First-principles data

hexagonal BaLiP (P63/mmc, hexagonal)
functional: LDA
calculated smallest direct gap: 0.791 eV

tetragonal GaCoMn2 (P4/mmm, tetragonal)
functional: MS2
ΔH_f: -0.27 eV atom⁻¹

monoclinic TmDy2Rb3Te6 (C2/m, monoclinic)
functional: r²SCAN+rVV10
effective mass of electrons along the crystallographic b axis: 0.41 m_0
electron effective mass along the a axis: 0.41 m_0
m_e* (⊥ ab): 0.71 m_0

tetragonal Bi2InSr (P4/mmm, tetragonal)
functional: r2SCAN
volumetric mass density: 8.24 g cm⁻³
decomposition energy ΔE_d (compound minus competing phases): 90 meV per atom
energy of cohesion: 2.68 eV atom⁻¹
DOS at the Fermi level: 0.40 per eV per atom

rhombohedral Zn17ZrY (R3m, rhombohedral)
functional: r2SCAN
Y 4d electron count per atom (filled states): 3.1
occupied Y 4d band center relative to the Fermi level: -2.28 eV
Zr 4d electron count per atom (filled states): 3.8
occupied Zr 4d band center relative to the Fermi level: -1.93 eV
Zn 3d electron count per atom (filled states): 10
occupied Zn 3d band center relative to the Fermi level: -7.93 eV

triclinic Ga2InAg6 (P-1, triclinic)
functional: r2SCAN
closest Ag–Ga contact distance: 2.67 Å
closest Ag–In contact distance: 2.81 Å

Ni2Si3 (P63/mmc)
functional: LDA
volumetric mass density: 5.37 g cm⁻³
decomposition energy ΔE_d (compound minus competing phases): 14 meV per atom
DOS at the Fermi level: 0.27 per eV per atom

Mg2IrSn2 (C2/m)
functional: r2SCAN
C_abs/V of a small sphere in water (400–700 nm): 19 μm²/μm³
C_abs/V of a small sphere in water (700–1350 nm): 6.4 μm²/μm³

BaTi(PO4)2 (C2/m)
functional: r2SCAN
energy above hull (E_hull): 0.0 meV per atom
energy of cohesion: 5.99 eV atom⁻¹
volumetric mass density: 3.74 g cm⁻³

monoclinic IrInCu2O6 (C2/c, monoclinic)
functional: r²SCAN+U
calculated E_gap: 0.14 eV

Ta3Si2 (P4/mbm), (110) surface, ending in Ta2Si2 over Si
functional: r2SCAN
work function φ: 4.37 eV

monoclinic Zn3OF4 (Cc, monoclinic)
functional: r2SCAN
shear elastic modulus: 27.1 GPa
elastic modulus: 74.7 GPa
Poisson ratio: 0.38
volumetric mass density: 5.15 g cm⁻³
hydrostatic bulk modulus: 99.9 GPa
Ranganathan–Ostoja-Starzewski anisotropy index: 0.53

Nb (Fd-3m), (111) surface, 11.0 Å film
functional: r²SCAN+SOC
mean density of states in a window of roughly ±0.2 eV centred on E_F: 0.751 states/eV per atom

K/GaAs(110) metal-semiconductor junction
functional: r2SCAN
interfacial energy: -0.336 J/m2

AgIn6Se7 (R-3)
functional: PBEsol
volumetric mass density: 6.81 g cm⁻³
decomposition energy ΔE_d (compound minus competing phases): 23 meV per atom
DOS at the Fermi level: 0.29 per eV per atom

fcc Sr
functional: revTPSS
C33: 14.4 GPa
C44: 11.9 GPa
C66: 11.9 GPa
observed: C44 = 9.9 GPa (from measured phonon spectra)

a-AlPO4/GaN interface
functional: r²SCAN with hybrid band edges
remark: a learned potential made the glass
valence band offset (hole barrier): 1.83 eV

orthorhombic In2Te3 (Imm2, orthorhombic)
functional: r²SCAN+rVV10 and r²SCAN
mean ε_∞: 9.20

monoclinic Cu2Ba3Cs2Sb2S10 (C2/m, monoclinic)
functional: r²SCAN+rVV10
rms displacement of Cs along the a axis at 298 K: 0.130 Å
rms vibrational amplitude of Cs in the b direction at 298 K: 0.123 Å
rms vibrational amplitude of cesium in the c direction at 298 K: 0.131 Å
rms displacement of Ba along the a axis at 298 K: 0.118 Å
rms vibrational amplitude of Ba in the b direction at 298 K: 0.148 Å
rms vibrational amplitude of barium in the c direction at 298 K: 0.110 Å

trigonal AlMn8V3 (P3m1, trigonal)
functional: r2SCAN
V 3d partial density of states at the Fermi level per eV per V atom: 1.00
Mn 3d partial density of states at the Fermi level per eV per Mn atom: 0.63
Al 3p partial density of states at the Fermi level per eV per Al atom: 0.14

tetragonal In4CuAg3Te8 (P-4, tetragonal)
functional: HSE06 + spin-orbit coupling
undoped conductivity σ along lattice vector a divided by scattering time τ at 600 K: 0.0017 ×10¹⁸ per Ω m s
undoped conductivity σ along lattice vector a divided by scattering time τ at 900 K: 0.037 ×10¹⁸ per Ω m s
intrinsic σ/τ along c at 600 K: 0.0017 ×10¹⁸ per Ω m s
intrinsic σ/τ along c at 900 K: 0.035 ×10¹⁸ per Ω m s

LaB3O6 (Pca21), no spin
functional: r2SCAN
ΔH_f: -2.97 eV atom⁻¹

triclinic Zr2ON2 (P1, triclinic), O antisite on the N site, Wyckoff site 1a, (x, y, z) = (0.49, 0.8, 0.52), atomic chemical potentials minimizing the defect formation energy
functional: r²SCAN with HSE06 band edges
formation energy at the VBM for charge state +1: -2.26 eV

CaCo2B2 (Fddd)
functional: r2SCAN
cell volume per atom: 11.9 Å^3/atom

rhombohedral MoY6O12 (R-3, rhombohedral), temperature: 300 K
functional: r2SCAN
lattice contribution to the thermal conductivity: 3.7 W/(m K)
κ_L (isotopically pure): 3.7 W/(m K)
κ_L at 100 nm grain size: 2.7 W/(m K)
phononic thermal diffusivity: 1.5 mm²/s
C_V: 2.43 MJ/(m³ K)
anharmonic phonon linewidth as a percentage of phonon frequency (weighted by heat capacity): 2.9

orthorhombic ZrPbO3 (Amm2, orthorhombic)
functional: r2SCAN
energy above hull (E_hull): 41 meV per atom
energy of cohesion: 6.11 eV atom⁻¹
volumetric mass density: 7.84 g cm⁻³
formation energy E_f calculated with spin–orbit coupling (SOC): -2.641 eV atom⁻¹
observed: ZrPbO3 (Pbam): density = 8.3 g/cm³

trigonal Sn2AuIr (P-3m1, trigonal)
functional: r2SCAN
average Bader charge of Ir: -1.01 e
average Bader charge of Au: -0.65 e
average Bader charge of Sn: 0.83 e

TiMnAl6 (P4/mmm)
functional: r2SCAN
interband ε_2 at 3 eV: 22
interband ε_2 at 5 eV: 15

CrSeCl (P3m1)
functional: r²SCAN+rVV10 shifted to the HSE06 gap
zero-frequency electronic refractive index: 2.48
optical dielectric constant: 6.15
index of refraction n for 589 nm light: 2.68
optical birefringence (λ → ∞): 0.292
Δn at 589 nm: 0.368
threshold energy for direct absorption of 1 per micrometer: 2.96 eV

cubic HgLi3 (Fm-3m, cubic)
functional: PBEsol + spin-orbit coupling
bulk resistivity at room temperature: 22.0 μΩ cm

tetragonal Ag2Gd (I4/mmm, tetragonal)
functional: r2SCAN
real part of the relative permittivity at 633 nm: -0.04
imaginary part of the dielectric function at 633 nm: 18

monoclinic Ba2SiSe5 (Cm, monoclinic)
functional: r²SCAN+rVV10 and r²SCAN
maximum e_33 over all directions: 0.93 C/m2
maximum d_33 over all directions: 24.3 pC/N
absolute value of the hydrostatic piezoelectric modulus d_h: 8.6 pC/N
effective g_33 along the optimum direction: 175 mV m/N
highest electromechanical coupling constant K² (thickness mode): 10.7 %
maximum effective transverse piezoelectric stress constant of a clamped thin film: 0.75 C/m2